| Crystal | Space group | System | experiment | Functional | Remark | Result |
|---|---|---|---|---|---|---|
| cubic ordered YSb₀.₇₅As₀.₂₅ | Pm-3m | - | - | GGA-PBEsol | - | directionally averaged linear coefficient of thermal expansion (CTE) at room temperature 10.79 ×10⁻⁶ K⁻¹; Grüneisen γ(300 K) 1.536; Cp(300 K) 48.78 J/(mol K); S(298.15 K) 76.10 J/(mol K) |
| Ta2Ti3C2N3 | P3m1 | - | - | PBEsol+DMFT | - | electronic specific heat coefficient Cel/T 20.82 mJ/(mol K²) |
| monoclinic Y₃Ag₈ | C2/m | - | - | r²SCAN | - | energy above the convex hull 62 meV/atom; cohesive energy per atom 3.42 eV per atom; D(EF) 0.52 per eV per atom; bare electronic specific heat coefficient γ 13.4 mJ/(mol K²); density ρ 8.35 g/cm3 |
| ZrNiGe | Pnma | +3% uniaxial strain along [100], other dimensions held | - | PBEsol+DMFT | - | electronic specific heat coefficient Cel/T 1.797 mJ/(mol K²) |
| orthorhombic Y₂AuAs | Cmcm | - | - | r²SCAN | - | energy above the convex hull 52 meV/atom; cohesive energy per atom 4.97 eV per atom; D(EF) 0.39 per eV per atom; bare electronic specific heat coefficient γ 3.68 mJ/(mol K²); density ρ 7.60 g/cm3; energy of formation including the spin-orbit interaction -1.356 eV per atom |
| ZrO2 | Pnma | - | ZrO2 (phase not stated): heat capacity 56.1 J/(mol K) (300 K, tabulated as constant-volume specific heat) | r²SCAN | - | heat capacity at constant volume (50 K) 5.4 J/(mol K); heat capacity at constant volume (100 K) 19.2 J/(mol K); heat capacity at constant volume (200 K) 42.6 J/(mol K); heat capacity at constant volume (298 K) 55.8 J/(mol K); heat capacity at constant volume (600 K) 69.0 J/(mol K); heat capacity at constant volume (1000 K) 72.6 J/(mol K) |
| monoclinic Ba₃Hf₂VO₉ | C2/m | - | - | r²SCAN+U | - | heat capacity at constant volume (50 K) 61 J/(mol K); heat capacity at constant volume (100 K) 152 J/(mol K); heat capacity at constant volume (200 K) 260 J/(mol K); heat capacity at constant volume (298 K) 309 J/(mol K); heat capacity at constant volume (600 K) 354 J/(mol K); heat capacity at constant volume (1000 K) 366 J/(mol K) |
| tetragonal ordered Li₂Mg₀.₅Zn₀.₅Pt | P-4m2 | - | - | r²SCAN | - | energy above the convex hull 5 meV/atom; cohesive energy per atom 3.16 eV per atom; D(EF) 0.27 per eV per atom; bare electronic specific heat coefficient γ 2.52 mJ/(mol K²); density ρ 7.34 g/cm3; energy of formation including the spin-orbit interaction -0.532 eV per atom |
| defect chalcopyrite CdAl2Te4 | I-4 | - | - | r²SCAN+rVV10 | - | heat capacity at constant volume (50 K) 74.9 J/(mol K); heat capacity at constant volume (100 K) 118.3 J/(mol K); heat capacity at constant volume (200 K) 153.3 J/(mol K); heat capacity at constant volume (298 K) 163.8 J/(mol K); heat capacity at constant volume (600 K) 171.5 J/(mol K); heat capacity at constant volume (1000 K) 173.6 J/(mol K) |
| orthorhombic Sc₆PtGa₅ | Cmmm | - | - | r²SCAN | - | energy above the convex hull 62 meV/atom; cohesive energy per atom 4.41 eV per atom; D(EF) 0.48 per eV per atom; bare electronic specific heat coefficient γ 13.6 mJ/(mol K²); density ρ 6.07 g/cm3; energy of formation including the spin-orbit interaction -0.736 eV per atom |
| tetragonal ZrCuGe | P4/nmm | - | - | r²SCAN | - | energy above the convex hull 0.0 meV/atom; cohesive energy per atom 5.13 eV per atom; D(EF) 0.36 per eV per atom; bare electronic specific heat coefficient γ 2.58 mJ/(mol K²); density ρ 7.73 g/cm3 |
| amorphous Si₀.₉₁Ca₀.₀₉O₁.₅₈₆N₀.₂₁₆ | - | - | - | r²SCAN+rVV10 | a learned potential made the glass; the cells have voids | phonon contribution to the entropy at room temperature 1.67 k_B per atom; phonon zero-point energy 103 meV/atom |
| triclinic Mn₃O₅ | P-1 | - | - | r²SCAN | - | energy above the convex hull 29 meV/atom; cohesive energy per atom 5.01 eV per atom; D(EF) 0.09 per eV per atom; bare electronic specific heat coefficient γ 1.68 mJ/(mol K²); density ρ 5.04 g/cm3 |
| trigonal Sc₈O | P-3m1 | - | - | a learned potential, quasi-harmonic to first order, at constant pressure, without any electrons' part, on a structure that the potential relaxed and DFT didn't | - | Cp at room temperature (MLIP) 209.7 J/(mol K) |
| FeRuIr6 | Cmmm | - | - | PBEsol+DMFT | not the ground state | electronic specific heat coefficient Cel/T 29.776 mJ/(mol K²) |
| monoclinic La₆As₃TeSe₂ | C2/m | - | - | r²SCAN+rVV10 | - | energy above the convex hull 11 meV/atom; cohesive energy per atom 5.57 eV per atom; D(EF) 0.41 per eV per atom; bare electronic specific heat coefficient γ 11.5 mJ/(mol K²); density ρ 6.26 g/cm3; energy of formation including the spin-orbit interaction -2.031 eV per atom |
| monoclinic NiAu₂GaO₆ | C2/c | - | - | r²SCAN+U | - | vib. entropy (50 K) 12 J/(mol K); vib. entropy (100 K) 48 J/(mol K); vib. entropy (200 K) 125 J/(mol K); vib. entropy (298 K) 192 J/(mol K); vib. entropy (600 K) 340 J/(mol K); vib. entropy (1000 K) 460 J/(mol K) |
| BaMgZn2Si2 | P-3m1 | - | - | r²SCAN | - | energy above the convex hull 52 meV/atom; cohesive energy per atom 2.96 eV per atom; D(EF) 0.17 per eV per atom; bare electronic specific heat coefficient γ 2.34 mJ/(mol K²); density ρ 4.53 g/cm3 |
| orthorhombic cobalt dioxide (CoO2) | Pnnm | - | - | r²SCAN+U | - | energy above the convex hull 128 meV/atom; D(EF) 0.02 per eV per atom; bare electronic specific heat coefficient γ 0.15 mJ/(mol K²); density ρ 6.03 g/cm3 |
| Co6ZnGa5 | Cmmm | - | - | r²SCAN | - | energy above the convex hull 4 meV/atom; cohesive energy per atom 3.83 eV per atom; D(EF) 0.25 per eV per atom; bare electronic specific heat coefficient γ 7.2 mJ/(mol K²); density ρ 9.11 g/cm3 |
| NiRhAs | P4/nmm | - | density 10.09 g/cm³ (zaccariniite, Cu2Sb type, synthetic, directly measured) | r²SCAN | - | energy above the convex hull 0.0 meV/atom; cohesive energy per atom 4.75 eV per atom; D(EF) 0.14 per eV per atom; bare electronic specific heat coefficient γ 0.99 mJ/(mol K²); density ρ 10.01 g/cm3 |
| tetragonal TaMoFe | P4/nmm | - | - | r²SCAN | - | energy above the convex hull 56 meV/atom; cohesive energy per atom 6.17 eV per atom; D(EF) 0.53 per eV per atom; bare electronic specific heat coefficient γ 3.72 mJ/(mol K²); density ρ 12.25 g/cm3; energy of formation including the spin-orbit interaction -0.088 eV per atom |
| tetragonal YZrN₂ | P4/nmm | - | - | r²SCAN, harmonic | - | high-to-low edge ratio of the lowest-lying vibrational band gap at the r2SCAN level (1 if no gap opens) 1.04; phonon zero-point energy computed with the r2SCAN functional 58.3 meV/atom; r2SCAN phonon entropy Sph(298 K) 80.8 J/(mol K) |
| hexagonal cesium bromide (CsBr) | P6₃/mmc | initially P63/mmc | CsBr (Pm-3m): linear thermal expansion coefficient 46.6 10⁻⁶/K (300 K), linear thermal expansion coefficient 47.4 10⁻⁶/K (295 K), Grüneisen parameter 1.93 (expansion), heat capacity 51.8 J/(mol K) (298 K); CsBr (cubic, Pm-3m): linear thermal expansion coefficient 48 10⁻⁶/K (single crystal) | PET-OMAD-S (machine-learned potential) | - | frequency of the lowest Γ-point optical mode (negative values denote imaginary frequencies) 44.12 cm^-1; directionally averaged linear coefficient of thermal expansion (CTE) at room temperature 46.18 ×10⁻⁶ K⁻¹; linear thermal expansion coefficient perpendicular to the c axis at room temperature 58.78 ×10⁻⁶ K⁻¹; linear thermal expansivity along c at room temperature 20.99 ×10⁻⁶ K⁻¹; Grüneisen γ(300 K) 1.851; Cp(300 K) 53.34 J/(mol K) |
| hexagonal ordered Hf₀.₅Zr₀.₅AuGa | P-6m2 | - | - | r²SCAN | - | energy above the convex hull 0.0 meV/atom; cohesive energy per atom 4.74 eV per atom; D(EF) 0.29 per eV per atom; bare electronic specific heat coefficient γ 2.07 mJ/(mol K²); density ρ 12.12 g/cm3; energy of formation including the spin-orbit interaction -0.675 eV per atom |
| Sc2SbS | R3m | - | - | r²SCAN | - | energy above the convex hull 129 meV/atom; cohesive energy per atom 4.89 eV per atom; D(EF) 0.56 per eV per atom; bare electronic specific heat coefficient γ 5.32 mJ/(mol K²); density ρ 4.73 g/cm3; energy of formation including the spin-orbit interaction -1.503 eV per atom |
| tetragonal ordered Hf₀.₂₅Zr₀.₇₅Pd₃ | P4/mmm | - | - | r²SCAN | - | energy above the convex hull 25 meV/atom; cohesive energy per atom 5.37 eV per atom; D(EF) 0.25 per eV per atom; bare electronic specific heat coefficient γ 2.40 mJ/(mol K²); density ρ 11.27 g/cm3; energy of formation including the spin-orbit interaction -0.829 eV per atom |
| rhombohedral NaAg₃Sc₄S₈ | R-3m | temperature: 300 | - | self-consistent phonons (a learned potential corrected by r²SCAN, on DFT's structure as the potential relaxed it when warm) | - | S_vib (300 K, SCPH, r2SCAN-corrected MLIP) 536 J/(mol K); lowest temperature of dynamical stability from SCPH with an r2SCAN-corrected MLIP 0.0 K; anharmonicity measure σ^A at room temperature without zero-point motion (SCPH, r2SCAN-corrected potential) 0.32 |
| UCo2Si2 | I4/mmm | - | - | r²SCAN, harmonic, at constant volume | - | CV(298 K) from r2SCAN harmonic phonons 109.5 J/(mol K) |
| orthorhombic SrRh₂Si₂ | Fddd | - | - | r²SCAN | - | energy above the convex hull 30 meV/atom; cohesive energy per atom 5.36 eV per atom; D(EF) 0.33 per eV per atom; bare electronic specific heat coefficient γ 3.90 mJ/(mol K²); density ρ 6.05 g/cm3 |
| tetragonal BaMgAu₂In | I-4m2 | - | - | r²SCAN | - | energy above the convex hull 22 meV/atom; cohesive energy per atom 3.26 eV per atom; D(EF) 0.55 per eV per atom; bare electronic specific heat coefficient γ 6.50 mJ/(mol K²); density ρ 8.67 g/cm3; energy of formation including the spin-orbit interaction -0.676 eV per atom |
| SrPdIn2Ge | I4mm | - | - | r²SCAN | - | energy above the convex hull 0.0 meV/atom; cohesive energy per atom 3.55 eV per atom; D(EF) 0.34 per eV per atom; bare electronic specific heat coefficient γ 4.05 mJ/(mol K²); density ρ 6.98 g/cm3 |